{"formula": "Na2HgGeS4", "sg": "I-42m", "xc": "vdW-DF", "formation energy [eV/atom]": -0.91}
{"formula": "Ba9As4S15", "sg": "R3m", "xc": "r2SCAN+rVV10", "electron effective mass for density of states calculations [m₀]": 2.7, "effective density of states in the conduction band at 300 K [per cm³]": 1.1e+20, "gap to the next-higher conduction band [eV]": 0.41, "hole effective mass [m₀]": 3.3, "valence-band density-of-states effective mass [m₀]": 4.3, "NV (300 K) [per cm³]": 2.2e+20}
{"formula": "TiCoSi", "sg": "P-62m", "xc": "r2SCAN+rVV10", "calculated energy band gap [eV]": 0.00}
{"formula": "c-zirconium(IV) nitride", "sg": "I-43d", "expt.": "volume 10.94 Å³/atom (diffraction)", "xc": "GGA-PBEsol", "volume [Å³ per atom]": 10.8}
{"formula": "Pb3Mg3S2Se4", "sg": "Cm", "xc": "SevenNet-l3i5 (machine-learned potential)", "formation energy [eV/atom]": -0.83}
{"formula": "Co3GaAl2", "sg": "P4/mmm", "xc": "PBEsol+DMFT", "largest lasting magnetic moment of any d shell in the paramagnetic regime [Bohr magnetons]": 0.181, "max. instantaneous d moment [Bohr magnetons]": 1.342, "mass enhancement m*/m": 1.413}
{"formula": "Mg2SnSiN4", "sg": "I-42m", "xc": "at 0 K, r2SCAN", "largest clamped electro-optic coefficient [pm/V]": 1.12, "maximum ratio of clamped n³r to the dielectric constant in the field direction [pm/V]": 1.35, "n³r^S in the optimum orientation [pm/V]": 12.0}
{"formula": "Zr6GaP2", "sg": "P-62m", "xc": "r2SCAN meta-GGA", "elastic stiffness C11 [GPa]": 237, "elastic stiffness C12 [GPa]": 94.1, "elastic stiffness C13 [GPa]": 86.8, "elastic stiffness C33 [GPa]": 200, "elastic stiffness C44 [GPa]": 86.3}
{"formula": "CaCuSb", "sg": "P63/mmc", "xc": "r2SCAN with spin–orbit coupling", "remark": "The undoped crystal's own electrons and holes change the coefficient by 10 μV/K or more up to 10¹⁹ per cm³ at 300 K, up to 10²⁰ at 600 K and up to 10²⁰ at 900 K, and the second set's often at heavier doping and lower temperature too. Those values, of which some even have their sign reversed, hang on the overlap, and on giving electrons and holes the same relaxation time. r2SCAN can close a real gap. HSE06 gives these bands a gap of 0.11 eV", "intrinsic σ/τ at 300 K [×10¹⁸ per Ω m s]": 5.9, "intrinsic σ/τ at 600 K [×10¹⁸ per Ω m s]": 10, "intrinsic σ/τ at 900 K [×10¹⁸ per Ω m s]": 16}
{"formula": "CuGa2O3(OH)", "sg": "P1", "xc": "r2SCAN+D4", "volume [Å³ per atom]": 11.7}
{"formula": "C14H14CoN8O2", "sg": "P21/c", "xc": "r2SCAN+rVV10", "highest spin moment in any atom-centred sphere [Bohr magnetons]": 2.47, "average spin splitting in the highest 1 eV of occupied states [eV]": 0.021, "average spin splitting in the lowest 1 eV of unoccupied states [eV]": 0.023, "relative energy of the lowest-lying non-altermagnetic spin structure (lowest altermagnet taken as zero) [meV per magnetic atom]": 0.0}
{"formula": "Fm-3m SrCl2(110) on P61 In2Se3(10-10)", "xc": "r2SCAN+rVV10", "work per unit area to separate the interface into two free surfaces [J/m^2]": 0.264, "d_min (film–substrate) [Å]": 2.54, "interface dipole [eV]": -0.793}
{"formula": "In2PAs", "sg": "P3m1", "case": "-1.2% biaxial strain in the (0001) plane", "xc": "GFN1-xTB (tight binding)", "lowest Γ-point phonon frequency excluding acoustic modes (imaginary reported as negative) [1/cm]": 18.40}
{"formula": "PtInGe", "sg": "R-3m", "xc": "r2SCAN meta-GGA", "Ge 4s orbital occupancy per atom": 1.5, "occupied Ge 4s band center relative to the Fermi level [eV]": -8.65, "Ge 4p orbital occupancy per atom": 2.5, "occupied Ge 4p band center relative to the Fermi level [eV]": -3.89}
{"formula": "RbFe(SeO3)(SeO4)", "sg": "R-3m", "xc": "HSE06 hybrid DFT", "calculated direct band gap [eV]": 3.69}
{"formula": "Sr2MgRh4P3", "sg": "P-4m2", "xc": "r2SCAN meta-GGA", "bulk modulus K [GPa]": 127}